Computed values

Crystal, Space group, Case, expt., Method, Electronic heat capacity coefficient γ [mJ/(mol K²)]
NiSe2, "R-3m, rhombohedral", on the lattice of NiS2, unstrained NiSe2 (Pa-3): Sommerfeld coefficient 8.49 mJ/(mol K²) (by heat capacity), PBEsol+DMFT, 4.980
Pd3Co2In2, "C2/m, monoclinic", +3% biaxial strain in the (100) plane, -, PBEsol+DMFT, 87.57